Computed values

Formula, Symmetry, System, Theory, Remark, Result, expt.
wurtzite-stannite Li₂CdGeS₄, -, -, HSE06, -, calculated band gap 3.46 eV, band gap 3.15 eV
Sr₃CaRh₆Mg₂, No. 160, -, r2SCAN, "doubtful: the average over energy may be far from the value at the Fermi level itself, and can even change the other way", density of states within about 0.4 eV of the Fermi level 0.829 states/eV per atom, -
Na₂PdH₆, No. 225, -, r2SCAN, -, mean electron effective mass 0.44 m_e, -
norrishite (KLiMn₂Si₄O₁₂), -, T/K = 300, r2SCAN+U, -, frequency below which heat is carried in 100 nm grains (50%) 144 cm-1; frequency below which heat is carried in 100 nm grains (90%) 335 cm-1, -
orthorhombic Sb2Se3, Pnma, -, r2SCAN+rVV10, -, energy above hull 68 meV/atom; cohesive energy 2.96 eV/atom; density 5.35 g/cm³; formation energy with spin-orbit coupling -0.215 eV/atom, "cohesive energy 2.82 eV per atom (heats of formation), density 5.8 g/cm³ (orthorhombic), formation enthalpy -128 kJ/mol (at 298.15 K, by direct synthesis calorimetry)"
CaCu5-type SrPt₅, -, -, r2SCAN, -, mean on site force constant (Sr) 77 N/m; mean on site force constant (Pt) 183 N/m, -
PtCuAuZn, Pmmm, -, r2SCAN, -, "electrons per atom (filled shells, Pt 5d) 9.3; band centre from the Fermi level (filled shells, Pt 5d) -3.28 eV; electrons per atom (filled shells, Cu 3d) 9.8; band centre from the Fermi level (filled shells, Cu 3d) -2.65 eV; electrons per atom (filled shells, Au 5d) 9.7; band centre from the Fermi level (filled shells, Au 5d) -5.15 eV", -
LaBiAl₂O₆, No. 44, T/K = 300, r2SCAN, -, lattice thermal conductivity within one 100 nm grain (a) 3.8 W/(m K); lattice thermal conductivity within one 100 nm grain (b) 3.5 W/(m K); lattice thermal conductivity within one 100 nm grain (c) 3.4 W/(m K), -
double perovskite Ca₂InOsO₆, -, -, r2SCAN, -, mean Bader basin volume (Ca) 11.5 Å³; mean Bader basin volume (In) 11.3 Å³; mean Bader basin volume (Os) 10.7 Å³; mean Bader basin volume (O) 12.9 Å³, -
V₃Ni, No. 223, -, r2SCAN, -, shear modulus 105 GPa; Young's modulus 268 GPa; Poisson ratio 0.28; density 7.03 g/cm³; hydrostatic bulk modulus 202 GPa; universal anisotropy index 0.34, -
AlInP₂ (100) (P4̄m2) [zincblende (110)] on a GdInO₃ (112̄0) (P6₃cm) substrate, -, -, r2SCAN+rVV10 with HSE06 band edges, 4f levels left out, valence offset (film less substrate) 2.45 eV; conduction offset (film less substrate) 1.10 eV, -
PdCoO₂/AlP (001) Schottky junction, -, -, r2SCAN, -, interface energy -3.05 J/m², -
MgCoRhSn, F-43m, -, HSE06, -, calculated band gap 0.00 eV, -
β-U₃O₈, -, -, r2SCAN+U shifted to the HSE06 gap, -, refractive index at long wavelengths 2.17; electronic permittivity 4.73; refractive index at 589 nm 2.26; birefringence at long wavelengths 0.122; birefringence at 589 nm 0.124; Abbe number 18, -
Ta₂NbRu, No. 123, "-2.25% (100) biaxial strain, out-of-plane dimension fixed", r2SCAN, -, lowest optical phonon at the zone centre (negative if imaginary) 130.1 cm⁻¹, -
elpasolite Cs₂KCuF₆, -, -1.6% (111) biaxial strain, HSE06, -, "largest spin moment on one atom 1.302 μB; energy relative to the unstrained cell 1.763 meV/atom; mean in-plane stress, positive in tension -0.982 GPa", -